Measured properties

composition, source, conventional cell volume [Å³]
"Na3P (Na3As type, P63/mmc, 8 atoms per cell)", experimental, 190.1
"SrRh2As2 (I4/mmm, Z = 2, single crystal, single-crystal X-ray diffraction)", experimental, 193.3
"Cs5Ga3Se7 (C2/m, Z = 4, diffraction)", experimental, 2158
"LaB4 (UB4 type, P4/mbm, Z = 4, powder, 298 K, X-ray diffraction)", experimental, 224.3
"SrAu2O4 (I41/a, 28 atoms per cell, diffraction)", experimental, 388.7
"CsScCl3 (P63/mmc, Z = 2, diffraction)", experimental, 282.8
"C10H7N (P-1, Z = 4, 296 K, diffraction)", experimental, 667.8
"Nd (α, P63/mmc, 4 atoms per cell)", experimental, 136.5
"RbNdO2 (R-3m, hexagonal axes, Z = 3, diffraction)", experimental, 224.4
"ErBi2ClO4 (P4/mmm, 8 atoms per cell, diffraction)", experimental, 131
"ScB2 (P6/mmm, 3 atoms per cell, 295 K, quoted from earlier work)", experimental, 30.17
"Rh (cubic close packed, Fm-3m, 4 atoms per cell, electrolytically deposited)", experimental, 54.87
"Ba2YIrO6 (cubic double perovskite, Fm-3m, 40 atoms per cell, single crystal, 198 K, single-crystal X-ray diffraction)", experimental, 579.8
"CaMg2 (P63/mmc, 12 atoms per cell, diffraction)", experimental, 343.5
"FeS (P-62c, Z = 12, 294 K, diffraction)", experimental, 361.9
"Ba(Si3N4)2 (Imm2, 30 atoms per cell, powder X-ray diffraction)", experimental, 358.4
"C10H10ClNO2 (P-1, 48 atoms per cell, 100 K, diffraction)", experimental, 480.9
"Zr5Sn3C (P63/mcm, Z = 2, diffraction)", experimental, 356.7
"Th3Ga2 (P4/mbm, 10 atoms per cell, diffraction)", experimental, 270.3
"Nd2CuO4 (T' (214-T'), I4/mmm, Z = 2, approximate, rounded value)", experimental, 185.6
"Er5Rh4Ge10 (Sc5Co4Si10 type, P4/mbm, 38 atoms per cell)", experimental, 703.7
"DyOOH (tetragonal, P-421m, 16 atoms per cell)", experimental, 169.1
"LaY2Ni9 (R-3m, hexagonal axes, Z = 3, X-ray diffraction)", experimental, 537.8
"RbMgCl3 (6H, P63/mmc, Z = 6, single crystal, X-ray diffraction)", experimental, 766.3
"ThTc2 (MgZn2 type, P63/mmc, Z = 4)", experimental, 232.4
"Rb2NaScCl6 (elpasolite (cubic K2NaAlF6 type), Fm-3m, 40 atoms per cell, powder X-ray diffraction)", experimental, 1113
"KB6 (Pm-3m, 7 atoms per cell)", experimental, 75.79
"HoRe2 (MgZn2 type (C14), P63/mmc, Z = 4)", experimental, 220
"Mn2CoGa (F-43m, Z = 4, polycrystal, powder XRD)", experimental, 201.4
"Nb2Se3 (P21/m, 10 atoms per cell, diffraction)", experimental, 200.2
"NiAs (P63/mmc, Z = 2, diffraction)", experimental, 56.28
"LiPr2HO3 (Immm, Z = 2, 298 K, neutron powder diffraction)", experimental, 165.6